sX-LDA predicts that SnMgLi2 in No. 216 has a volume of 19 Å³/atom.
r2SCAN gives MgCd3O4 in Pmmm a volume of 12 Å³/atom.
r2SCAN predicts that Y5Cu4Zn in P4/mmm has a volume of 21 Å³/atom.
SevenNet-l3i5 (machine-learned potential) gives LaLu5N6 in C2/m a volume of 14 Å³/atom.
MACE-MPA-0 (machine-learned potential) gives MgLiCsO2 in No. 12 a volume of 16 Å³/atom.
r2SCAN gives a random alloy of Gd0.125Y0.875VO4 in I41/amd a volume of 13 Å³/atom.
r2SCAN gives In4Ni2Tb5 in No. 55 a volume of 23 Å³/atom.
rev-vdW-DF2 predicts that pilsenite (Bi4Te3) has a volume of 35 Å³/atom. As measured, it has a volume of 34.22 Å³/atom (diffraction).
r2SCAN predicts that Pt3IrSb8 in No. 148 has a volume of 23 Å³/atom.
r²SCAN+U gives Cr3BaCsF12 in No. 15 a volume of 15 Å³/atom. When Cr3BaCsF12 (C2/c) is measured, the volume is 15.51 Å³/atom (diffraction).
r²SCAN+U gives RhCoSrO6 in No. 1 a volume of 13 Å³/atom.
BEEF-vdW predicts that Ni4HfMg in No. 216 has a volume of 14 Å³/atom.
r2SCAN gives Pb8CdK6 in No. 12 a volume of 38 Å³/atom.
PBEsol gives WNb2Hf2C5 in No. 160 ((0001) in-plane biaxial strain of +0.8%) a volume of 11 Å³/atom.
MACE-MPA-0+D3(BJ) (machine-learned potential) gives In4HgAs4Se in No. 160 a volume of 29 Å³/atom.
r²SCANh gives BaCdC2O6 in No. 148 a volume of 14 Å³/atom.